Formula  Space group  Case  Functional  Remark  Result  measured
orthorhombic CuGeO3  -  -  DFT-HSE06  -  calculated direct gap Eg^dir 3.95 eV  CuGeO3 (dehydrated dioptase type, R-3): band gap 3.47 eV (powder, 300 K, UV-VIS reflectance)
CaN2Cl2  C2/m, no. 12  +0.8% (001) biaxial strain  G0W0+BSE  doubtful: the result may have an error that comes from the set-up or the analysis  binding energy of the lowest zero-momentum exciton 3.858 eV  -